First-principles data

Compound & Space group & System & Theory & Remark & Result & experimental value \\
\hline
K$_{4}$NaNb$_{3}$O$_{10}$ & Cm, no. 8 & - & r2SCAN meta-GGA & - & crystal density 3.37 g cm⁻³; E$_{hull}$ (compound itself excluded from the hull) 99 meV/atom; cohesive energy of the solid 5.41 eV/atom & - \\
In$_{2}$N$_{5}$Sc$_{2}$Y & R$\bar{3}$m, no. 166 & +1.6% biaxial strain in the (0001) plane, other dimensions held & DFT (PBEsol) & - & directional harmonic mean hole mass ⟨1/m$_{h}$*⟩⁻¹ 0.418 m_0; energy relative to the unstrained structure 8.696 meV/atom; mean in-plane stress (negative in compression) 7.020 GPa & - \\
B$_{4}$Re$_{4}$U & P4$_{2}$/nmc, no. 137 & - & r2SCAN meta-GGA & - & crystal density 15.80 g cm⁻³; E$_{hull}$ (compound itself excluded from the hull) 188 meV/atom; cohesive energy of the solid 6.94 eV/atom; N(E$_{F}$) 0.57 per eV per atom & - \\
Ga$_{3}$SSe$_{2}$ & Cm, no. 8 & 2D sheet, 2 layers & DFT-LDA & - & effective mass of electrons 0.15 m_0 & - \\
O$_{5}$Pb$_{2}$Te & C2/c, no. 15 & - & r2SCAN meta-GGA & - & volume per atom 15 Å^3/atom & volume 14.66 Å³/atom (diffraction) \\
C$_{2}$MoSi & P$\bar{4}$m2, no. 115 & - & r2SCAN meta-GGA & - & density of electronic states g(E) within roughly 0.2 eV on either side of the Fermi level 0.506 states/eV per atom & - \\
LiGa2Sn & Fm-3m & on the lattice of LiAg2Sn & PET-OMat-S (machine-learned potential) & - & minimum optical phonon frequency ω$_{min}$ at the Γ point (imaginary modes negative) 101.2 cm^-1 & - \\
Cs2Co3S4 & Ibam & - & r2SCAN meta-GGA & - & volume per atom 25 Å^3/atom & volume 24.73 Å³/atom (diffraction) \\
Zr & Fm$\bar{3}$m, no. 225 & - & WC & - & density of electronic states g(E) within roughly 0.2 eV on either side of the Fermi level 1.426 states/eV per atom; Fermi-surface average of v$_{F}$ 5.094 10⁵ m/s; direction-averaged Drude plasma frequency 6.872 eV; bulk resistivity × MFP, directional mean 5.700 10⁻¹⁶ Ω m² & - \\
Hf$_{4}$NZr$_{4}$ & P$\bar{3}$m1, no. 164 & - & PET-OMAD & - & MLIP-predicted thermal pressure coefficient αK_T at 300 K 2.26 MPa/K & - \\
Al$_{5}$InN$_{6}$ & Cm, no. 8 & neutral vacant Al site (site 4 of 5), 36-atom cell & mBJ & - & total spin moment per cell 3 Bohr magnetons; max. atomic spin moment m$_{s}$ 0.544 Bohr magnetons & - \\
Ba3Ti4F18 & R3 & - & r2SCAN meta-GGA & the magnetic order is undecided & net magnetization 0.2 μ_B/atom & - \\
Lu$_{2}$O$_{5}$Zr & C2/m, no. 12 & - & r2SCAN meta-GGA & - & net magnetization 0.0 μ_B/atom & - \\
Br$_{2}$Ca$_{3}$N$_{2}$Sr & Pm, no. 6 & - & r2SCAN meta-GGA & - & crystal density 3.83 g cm⁻³; E$_{hull}$ (compound itself excluded from the hull) 13 meV/atom; cohesive energy of the solid 4.13 eV/atom & - \\
O$_{6}$Pb$_{2}$TiZr & I4mm, no. 107 & - & r2SCAN, averaged at 300 K & - & average effective mass of holes 0.58 m_0 & - \\
CeIr$_{3}$Si$_{2}$ & Imma, no. 74 & - & r2SCAN meta-GGA & - & crystal density 13.09 g cm⁻³; N(E$_{F}$) 0.54 per eV per atom & - \\